Calculated properties

Task: estimate the mBEEF result for cubic zirconium monocarbide.
Answer: average volume per atom 13 Å3/atom
Experimentally, it has a volume of 12.98 Å³/atom (298 K, diffraction).

Q: What does r²SCAN give for Sr2BiMgO6 (strontium bismuth magnesium oxide) (P21/c, no. 14)?
A: The electric field gradient Vzz at Sr is -4.09 ×10²¹ V/m², the quadrupole asymmetry parameter for strontium is 0.45, the Sr quadrupolar coupling constant CQ (absolute value) is 30.2 MHz, the Sr NQR frequency ν_NQR (highest line) is 4.95 MHz, the electric field gradient Vzz at Bi is 2.78 ×10²¹ V/m² and the quadrupole asymmetry parameter for bismuth is 0.19.